SrPtSe2 (space group Cmcm)
functional: r²SCAN
formation energy: -1.23 eV per atom

perovskite SrHfS3 (space group Pnma)
functional: r²SCAN
nearest neighbours (Hf–S): 2.52 Å
nearest neighbours (Sr–S): 2.97 Å

Y4C2SeS (space group R3m), 1 + 1 superlattice
functional: GW (G0W0 from PBE)
theoretical band gap: 0.72 eV

Sr₂AgBi (space group Fm3̄m)
functional: r2SCAN + spin-orbit coupling
remark: The undoped crystal's own electrons and holes change the coefficient by 10 μV/K or more up to 10¹⁹ per cm³ at 300 K, up to 10²⁰ at 600 K and up to 10²⁰ at 900 K, and the second set's often at heavier doping and lower temperature too. Those values, of which some even have their sign reversed, hang on the gap, and on giving electrons and holes the same relaxation time. r2SCAN usually makes a gap too narrow. HSE06 gives these bands a gap of 0.04 eV
undoped Seebeck coefficient with scattering by density of states (300 K): 106 μV/K
undoped Seebeck coefficient with scattering by density of states (600 K): 62 μV/K
undoped Seebeck coefficient with scattering by density of states (900 K): 46 μV/K

Na₂AgBi₃ZrS₈ (space group C2/m)
functional: r²SCAN
formation energy: -0.91 eV per atom

KMgP (space group P4/nmm)
functional: r²SCAN
electronic permittivity: 5.34
ionic permittivity: 4.86
refractive index: 2.31
birefringence: 0.222
reflectance below the gap: 0.157
electronic polarisability: 10.6 Å³ per formula unit

C₁₄H₃₂Cl₈Fe₂N₄O₆ (space group P1̄)
functional: r2SCAN+rVV10
nearest neighbours (H–Cl): 2.29 Å

Sn4BiSb (space group Pmmm)
functional: r2SCAN+rVV10
permittivity at 633 nm (ε1): -27
permittivity at 633 nm (ε2): 21

Li₃Zn₄GaAl₂Si₁₀S₁₀ (space group Cm)
functional: HSE06
theoretical band gap: 1.17 eV

cubic Lu₂O₃ (110)/trigonal Pr₂O₃ (0001)
functional: r2SCAN+rVV10
work of separation: 1.49 J/m²
shortest distance across: 2.10 Å
interface dipole: -0.694 eV

Hf₂MnCoIr₂Al₂ (space group P4̄m2)
functional: r²SCAN
electrons per atom (filled shells, Hf 5d): 3.2
band centre from the Fermi level (filled shells, Hf 5d): -3.19 eV
electrons per atom (filled shells, Mn 3d): 5.6
band centre from the Fermi level (filled shells, Mn 3d): -3.22 eV
electrons per atom (filled shells, Co 3d): 7.8
band centre from the Fermi level (filled shells, Co 3d): -2.28 eV

RbCaUBr₆ (space group P3̄1c)
functional: HSE06
sizes of the largest moments within atomic spheres (U): 2.79 μB

Cu₂HgPbS₄ (space group I4̄2m), biaxially strained by +1% in the (001) plane
functional: r²SCAN
lowest optical phonon at the zone centre (negative if imaginary): 45.07 cm⁻¹

W3MoSe8 (space group P-6m2), W vacancy, site 1a at 0 0 0
functional: r2SCAN+rVV10 with HSE06 band edges
remark: further charges may be stable
transition level above valence band (+1/0): 0.11 eV
transition level below conduction band (+1/0): 1.32 eV
transition level above valence band (0/-1): 0.54 eV
transition level below conduction band (0/-1): 0.89 eV
transition level above valence band (-1/-2): 0.76 eV
transition level below conduction band (-1/-2): 0.67 eV

LiBaF3 (space group Pm-3m)
functional: r²SCAN
mean electron effective mass: 0.61 electron masses

CsMg₂Zn₂As₃ (space group Pmmm)
functional: PET-OMAD-S+D3(BJ) (machine-learned potential)
lowest optical phonon at the zone centre (negative if imaginary): 52.35 cm⁻¹

BaNi₂(PO₄)₂ (space group R3̄), neutral P vacancy, in the phosphorus-rich limit
functional: r2SCAN+U
unrelaxed formation energy: 15.96 eV
change of net moment: 1 μB

Y₃Ga₅SiO₁₄ (space group P3)
functional: r²SCAN
elastic constant (C15): 16.2 GPa

cubic rubidium zinc fluoride
functional: HSE06+BSE
binding energy of the lowest direct exciton: 1.141 eV
energy of the lowest bright exciton: 6.795 eV
refractive index at 589 nm with excitons: 1.553
measured: refractive index = 1.508 (powder, at 589 nm, grain immersion)

Cs₅PuO₆ (space group C2/m)
functional: r2SCAN+U
energy above hull: 0.0 meV/atom
density: 5.91 g/cm³

La₂EuB₁₀O₁₉ (space group C2)
functional: r²SCAN
net magnetic moment: 0.22 μB per atom

Ag₃MnCr₂Se₆ (space group C2/m)
functional: r²SCAN
elastic constant (C46): 5.2 GPa

In3Au3AlAs7 (space group R3m)
functional: r²SCAN
density of states within about 0.4 eV of the Fermi level: 0.439 states/eV per atom

Na₅UO₂(HSO₄)(SO₄)₃·H₂O (space group P1̄)
functional: r²SCAN
elastic constant (C45): 2.9 GPa
elastic constant (C46): -1.6 GPa
elastic constant (C56): -0.7 GPa

BaPbAc₂Ni₂Ru₂O₁₂ (space group R3̄)
functional: HSE06
theoretical band gap: 2.06 eV

MgLa₄Cu (101) surface (space group P4/mmm), 10.6 Å thick layer
functional: PBEsol
surface energy: 0.93 J/m²

CmSiS₃ (space group P2₁/c)
functional: r²SCAN
energy above hull: 20 meV/atom
cohesive energy: 4.94 eV/atom
density: 5.58 g/cm³
net moment: 7 μB per formula unit
formation energy with spin-orbit coupling: -1.466 eV/atom

Fr₃ZnH₅ (space group I4/mcm)
functional: r²SCAN
energy above hull: 0.0 meV/atom
density: 5.57 g/cm³
formation energy with spin-orbit coupling: -0.276 eV/atom

La₃MnFeS₇ (space group P6₃), T/K = 600
functional: r²SCAN
lattice thermal conductivity within one 100 nm grain (a): 0.74 W/(m K)
lattice thermal conductivity within one 100 nm grain (b): 0.74 W/(m K)
lattice thermal conductivity within one 100 nm grain (c): 0.95 W/(m K)

TlRuO₃ (space group Fd3̄m)
functional: r²SCAN
shear modulus: 79 GPa
Young's modulus: 195 GPa

ZnMnCr₂F₈ (space group C2/m)
functional: r2SCAN+U
remark: without LO-TO splitting
highest zone-center phonon frequency: 521 cm⁻¹

C₆H₁₃Cl₂NO (space group P1̄)
functional: r2SCAN+rVV10
elastic constant (C11): 29.7 GPa
elastic constant (C12): 5.7 GPa
elastic constant (C13): 8.2 GPa
elastic constant (C22): 20.2 GPa
elastic constant (C23): 8.7 GPa
elastic constant (C33): 26.0 GPa